Calculated properties

Calculations on rock-salt barium monosulfide in Fm-3m with DFT-r2SCAN yield a cell volume per atom of 33.4 Å³/atom. Experiment gives it a volume of 32.58 Å³/atom (diffraction).
With PET-OMAD-S (machine-learned potential), we obtain for HfTiB4 in Pmmm a cell volume per atom of 9.1 Å³/atom.
With DFT-r2SCAN, we obtain for GdNi in Pm-3m a cell volume per atom of 19.5 Å³/atom. In the lab, GdNi (Cmcm) shows a volume of 20.66 Å³/atom (diffraction).
With PET-OMat-S (machine-learned potential), we obtain for cubic calcium difluoride (+4.5% isotropic strain within the (001) plane) a cell volume per atom of 15.0 Å³/atom. As measured, unstrained CaF2 (Fm-3m) has a volume of 13.59 Å³/atom (diffraction).
With r2SCAN+D4, we obtain for Bi$_4$PtBr$_4$ in C2/m a cell volume per atom of 30.8 Å³/atom.
Calculations on cadmium aluminum selenide (CdAl$_2$Se$_4$) in Pc with HSEsol yield a cell volume per atom of 25.2 Å³/atom. Experiment gives CdAl2Se4 (I-4) a volume of 25.20 Å³/atom (diffraction).
With r2SCAN+rVV10+SOC, we obtain for Au2AgSn in P-6m2 a cell volume per atom of 21.1 Å³/atom.
Calculations on MnNi2Be in Fm-3m with DFT-r2SCAN yield a cell volume per atom of 10.6 Å³/atom.
Calculations on Ruddlesden-Popper Ba2SnO4 in I4/mmm (at 4.5 GPa) with rigid-ion Morse (force field) yield a cell volume per atom of 15.7 Å³/atom. Experiment gives Ba2SnO4 (I4/mmm) at ambient pressure a volume of 16.17 Å³/atom (diffraction).
Calculations on zinc-blende cadmium(II) telluride (+0.5% isotropic strain within the (001) plane) with DFT-PBE yield a cell volume per atom of 36.0 Å³/atom. In experiments on unstrained CdTe (F-43m), the volume is 34.01 Å³/atom (diffraction).
Calculations on tetragonal germanium(IV) oxide (+0.5% isotropic strain within the (001) plane) with DFT-PBEsol yield a cell volume per atom of 9.5 Å³/atom. In the lab, unstrained GeO2 (P42/mnm) shows a volume of 9.26 Å³/atom (diffraction).
Calculations on anatase titanium(IV) oxide in I4$_1$/amd (at 5 GPa) with DFT (LDA) yield a cell volume per atom of 10.8 Å³/atom. Experiment gives TiO2 (I41/amd) at ambient pressure a volume of 11.37 Å³/atom (298 K, diffraction).